rev-vdW-DF2 run on W2VS3Se3 (Cm, No. 8) finished: average DOS within approximately ±0.2 eV of the Fermi level = 0.387 states/eV per atom
LDA run on In (I4/mmm, No. 139) finished: average DOS within approximately ±0.2 eV of the Fermi level = 0.437 states/eV per atom, avg. Fermi velocity vF = 14.90 10⁵ m/s, direction-averaged ωp = 10.20 eV, free-carrier plasma energy in the ab plane = 10.11 eV, Drude plasma frequency for light polarized along c = 10.36 eV, directionally averaged resistivity–mean free path product = 7.583 10⁻¹⁶ Ω m²; vs measured: plasma energy 10.9 eV (unrestricted Drude plus two-Lorentz fit)
LDA run on Fe5Si (P-3m1, No. 164), biaxially strained by -1% in the (0001) plane finished: average DOS within approximately ±0.2 eV of the Fermi level = 1.066 states/eV per atom, spin polarisation near the Fermi level = 26.34 %, max. atomic spin moment ms = 2.247 μB
r²SCAN run on CuP4(010) slab (P21/c, No. 14), thickness t = 9.7 Å (remark: doubtful) finished: average DOS within approximately ±0.2 eV of the Fermi level = 0.331 states/eV per atom
GGA-PBEsol run on EuPd5 (F-43m) finished: average DOS within approximately ±0.2 eV of the Fermi level = 2.524 states/eV per atom, spin polarisation near the Fermi level = 71.00 %, max. atomic spin moment ms = 6.350 μB
r²SCAN run on TiPtGa (P63/mmc) finished: average DOS within approximately ±0.2 eV of the Fermi level = 0.564 states/eV per atom, VRH shear modulus G = 64.80 GPa, Hill-averaged Young's modulus = 173.4 GPa, single-crystal elastic constant C11 = 327.8 GPa, single-crystal elastic constant C12 = 164.4 GPa, single-crystal elastic constant C13 = 102.2 GPa
GFN1-xTB (tight binding) run on PbSi9 (Imm2, No. 44) finished: average DOS within approximately ±0.2 eV of the Fermi level = 0.105 states/eV per atom
HISS run on MgAgZn2 (I-4m2, No. 119) finished: average DOS within approximately ±0.2 eV of the Fermi level = 0.191 states/eV per atom, avg. Fermi velocity vF = 13.26 10⁵ m/s
SCAN run on Sc3TiO (Pm-3m) (remark: not the ground state) finished: average DOS within approximately ±0.2 eV of the Fermi level = 0.836 states/eV per atom, spin polarisation near the Fermi level = -36.02 %
HSE run on Sc3O(10-10) slab (R-3c, No. 167), thickness t = 6.4 Å finished: average DOS within approximately ±0.2 eV of the Fermi level = 0.632 states/eV per atom
PBEsol+SOC run on Gd2BiO2 (I4/mmm), -2% biaxial strain in the (001) plane finished: average DOS within approximately ±0.2 eV of the Fermi level = 0.146 states/eV per atom, max. atomic spin moment ms = 6.722 μB, magnitude of the largest atomic orbital magnetic moment = 0.032 μB
PBEsol+D3(BJ) run on BaMgAg(100) slab (I4/mmm, No. 139), thickness t = 4.7 Å finished: average DOS within approximately ±0.2 eV of the Fermi level = 0.702 states/eV per atom
TM run on NbIrCo (P63/mmc, No. 194), at a pressure of 4 GPa finished: average DOS within approximately ±0.2 eV of the Fermi level = 0.758 states/eV per atom
GGA-PBEsol run on VFe2Pt3, (110) surface slab, ~8 Å thick ({110} of the parent tetragonal lattice) (remark: doubtful) finished: average DOS within approximately ±0.2 eV of the Fermi level = 1.043 states/eV per atom, spin polarisation near the Fermi level = -25.98 %, max. atomic spin moment ms = 3.082 μB
r2SCAN+SOC run on W (Ibam, No. 72) finished: average DOS within approximately ±0.2 eV of the Fermi level = 0.796 states/eV per atom
GGA-PBEsol run on Ba2LaZrO6 (C2/m), -0.8% uniaxial strain along [010] finished: average DOS within approximately ±0.2 eV of the Fermi level = 0.961 states/eV per atom, E(ε) − E(0) = 0.387 meV atom⁻¹, σ_uniaxial (tensile > 0) = -1.027 GPa